First-principles data

HgZn3Se4 (space group Pmn21) by r2SCAN+rVV10 and r2SCAN -> maximum squared thickness-shear coupling factor 0.7 %, largest thin-film piezoelectric coefficient e_31,f 0.22 C/m², maximum energy harvesting figure of merit 0.45 GPa
monoclinic BaSi(PO₄)₂ (space group No. 12), valence-band holes by HSE06 with spin–orbit coupling -> Seebeck coefficient S at T = 900 K and doping concentration 1e+18 cm⁻³ 782 μV/K, Seebeck coefficient S at T = 900 K and doping concentration 1e+19 cm⁻³ 583 μV/K, Seebeck coefficient S at T = 900 K and doping concentration 1e+20 cm⁻³ 385 μV/K, Seebeck coefficient S at T = 900 K and doping concentration 1e+21 cm⁻³ 186 μV/K
orthorhombic LaOS (space group No. 64) by r²SCAN -> m*_h,∥c 0.58 mₑ, m*_h,b 0.58 mₑ
Be2SiO4 (space group R-3), electrons by r2SCAN with spin–orbit coupling -> Seebeck coefficient S at T = 300 K and doping concentration 1e+18 cm⁻³ -407 μV/K, Seebeck coefficient S at T = 300 K and doping concentration 1e+19 cm⁻³ -216 μV/K, Seebeck coefficient S at T = 300 K and doping concentration 1e+20 cm⁻³ -70 μV/K
RhIn5 (space group Pmma) by r²SCAN -> Rh–In nearest-neighbor distance 2.66 Å
orthorhombic ScSe₂S(010) surface (space group No. 63) by r2SCAN+rVV10 -> vacuum work function 5.20 eV
cubic Ba₆ZrO₈ (space group No. 225) by r²SCAN -> energy above the hull (EAH) 57 meV atom⁻¹, cohesive energy per atom 5.70 eV/atom, ρ_calc 5.54 g/cm³
monoclinic C₁₀H₈Br₄Cu₂S₈ (space group No. 14) by r2SCAN+rVV10 -> DOS at E_F 0.19 per eV per atom
orthorhombic Ta₇Mo₅(041) surface (space group No. 65) by r²SCAN -> vacuum work function 4.39 eV
hexagonal Re(0001)/tetragonal Bi₂OS₂(001) stack by r2SCAN+rVV10 (remark: this method failed a lab check: work of separation) -> work of separation W_sep 2.38 J/m^2
orthorhombic C₁₄H₉CuN₆S (space group No. 40) by r2SCAN+rVV10 -> electric field gradient V_zz at Cu -3.34 ×10²¹ V/m², quadrupole asymmetry parameter for copper 0.69, abs(C_Q) for Cu 17.8 MHz, highest-frequency Cu NQR line 9.56 MHz, electric field gradient V_zz at S 21.2 ×10²¹ V/m², quadrupole asymmetry parameter for sulfur 0.23
Zn3InAlSe6 (space group R3), holes by HSE06 with spin–orbit coupling -> Seebeck coefficient S at T = 300 K and doping concentration 1e+18 cm⁻³ 479 μV/K, Seebeck coefficient S at T = 300 K and doping concentration 1e+19 cm⁻³ 286 μV/K, Seebeck coefficient S at T = 300 K and doping concentration 1e+20 cm⁻³ 124 μV/K, Seebeck coefficient S at T = 300 K and doping concentration 1e+21 cm⁻³ 42 μV/K
orthorhombic Sr₅LaZn₆ (space group No. 65) by r²SCAN -> C11 61.3 GPa, C12 13.4 GPa, C13 19.2 GPa, C22 60.8 GPa, C23 18.5 GPa, C33 57.4 GPa
monoclinic RhMnNi₂Se₈ (space group No. 12) by PBEsol+DMFT (remark: not the ground state) -> long-time d-shell moment in the paramagnet (maximum over sites) 3.150 Bohr magnetons, largest instantaneous d-shell magnetic moment 3.393 Bohr magnetons
bcc Nb, diffusion of interstitial C by r²SCAN -> migration barrier for 3D percolation 1.39 eV
monoclinic TiAs₂O₇ (space group No. 15) by r²SCAN -> G 55.7 GPa, Young's modulus E 139 GPa, Poisson ratio (ν) 0.25, ρ_calc 4.07 g/cm³, incompressibility K 87.8 GPa, universal elastic anisotropy index 0.88
tetragonal InZrTe (space group No. 129) by r²SCAN -> In 5s PDOS at E_F (states/eV/In atom) 0.025, In 5p PDOS at E_F (states/eV/In atom) 0.38, Zr 4d PDOS at E_F (states/eV/Zr atom) 0.81, Te 5s PDOS at E_F (states/eV/Te atom) 0.007, Te 5p PDOS at E_F (states/eV/Te atom) 0.20
orthorhombic ordered Cs₀.₂₅K₀.₇₅Br (space group No. 65) by r2SCAN+rVV10 -> formation energy -1.97 eV/atom
MgZnNiMnTi4O12 (space group P1) by r2SCAN+U -> critical temperature for antiferromagnetic order 3.7 K, magnetic transition temperature (MFA) 5.3 K, paramagnetic Curie–Weiss temperature -8.2 K, magnon band width 1.5 meV, spin-wave velocity along the fastest direction 0.56 km/s, magnon velocity (minimum) 0.21 km/s
monoclinic BiVO₄ (space group No. 5) by r²SCAN -> Froehlich coupling parameter of the electron polaron 3.00, polaron binding energy for electrons 170 meV, electron polaron effective mass 2.6 mₑ, mean polar LO phonon energy 55 meV
amorphous Hf37Zr33Sr30 oxynitride with 41% N by r2SCAN with HSE06's shift (remark: a learned potential made the glass) -> calculated Tauc gap 3.305 eV, index of refraction (n) for 633 nm light 2.276
tetragonal V₄Co₅Sb₅ (space group No. 82), evaluated at temperature T = 600 K by r²SCAN -> median phonon MFP for thermal transport 55 nm, median v_g of heat-carrying phonons 2.9 km/s, median lifetime of heat-carrying phonons 16 ps
1T-TiS2 (space group P-3m1) by rev-vdW-DF2 -> mean atomic volume 18.8 A^3/atom; vs lab value: volume = 19.14 Å³/atom (diffraction)
monoclinic HfF₄ (space group No. 15) by r²SCAN -> avg. on-site spring constant k of Hf 434 N/m, avg. on-site spring constant k of F 144 N/m
monoclinic Na₂PbCeSe₄ (space group No. 10) by r2SCAN+rVV10 -> electron effective mass 19.00 mₑ
monoclinic Sr(OH)I (space group No. 12) by r²SCAN -> electron effective mass 0.34 mₑ
Pb3EuI8 (space group R-3m) by r2SCAN+rVV10 -> magnetic moment 0.58 Bohr magnetons per atom
glaserite-type K₃Na(SeO₄)₂ by r2SCAN shifted to the HSE06 gap -> n_⊥c (λ = 589 nm) 1.61, n (E ∥ c, λ = 589 nm) 1.63
rhombohedral Sr₂Zr₇O₁₆(11-23) surface (space group No. 148), outermost layer 2 O, subsurface 3 O, from the bulk band edges by r²SCAN -> conduction band minimum below the vacuum level 2.05 eV
cubic Ca(111)/orthorhombic BaSiO₃(001) stack by r2SCAN+rVV10 -> d_min (film–substrate) 2.24 Å, interfacial dipole 1.97 eV
Li3Be2(PO4)F4 (space group I-4), no spin by r²SCAN -> mean atomic volume 10.1 A^3/atom
hexagonal V₂PdN (space group No. 194) by r2SCAN+DMFT at 600 K with a fixed double counting, paramagnetic -> charge gap of the paramagnetic DMFT solution 0.0 eV, DMFT quasiparticle mass enhancement m*/m_b 1.22, Sommerfeld coefficient γ per formula unit from DMFT 6.9 mJ/(mol K²), max. local √⟨m_z²⟩ (DMFT) 1.80 Bohr magnetons, largest long-lived local moment along one axis in paramagnetic DMFT 0.14 Bohr magnetons